Simulation summary

According to r2SCAN+rVV10, Nb2Te6I (P2_1/c, No. 14) has a distance to the convex hull of 0.0 meV atom⁻¹, a cohesive energy per atom of 3.79 eV atom⁻¹, a density of 6.37 g/cm^3 and a formation energy per atom including spin-orbit coupling of -0.445 eV atom⁻¹.

At the r2SCAN+rVV10 level, C8H3BrO4Zn (P2_1/c, No. 14) shows a distance to the convex hull of 231 meV atom⁻¹, a cohesive energy per atom of 5.40 eV atom⁻¹ and a density of 2.52 g/cm^3.

In the lab, BiF3 (Pnma) shows a formation enthalpy of -2.331 eV/atom (solution calorimetry). In the lab, BiF3 (phase not stated) shows a cohesive energy of 3.47 eV per atom (heats of formation) and a density of 8.3 g/cm³. At the DFT-r2SCAN level, BiF3 (Pnma) shows a distance to the convex hull of 0.0 meV atom⁻¹, a cohesive energy per atom of 3.84 eV atom⁻¹, a density of 7.94 g/cm^3 and a formation energy per atom including spin-orbit coupling of -2.456 eV atom⁻¹.

According to r2SCAN+rVV10, NaIn2NpBr6 (R3, No. 146) has a distance to the convex hull of 61 meV atom⁻¹, a cohesive energy per atom of 3.40 eV atom⁻¹, a density of 4.63 g/cm^3 and a formation energy per atom including spin-orbit coupling of -1.352 eV atom⁻¹.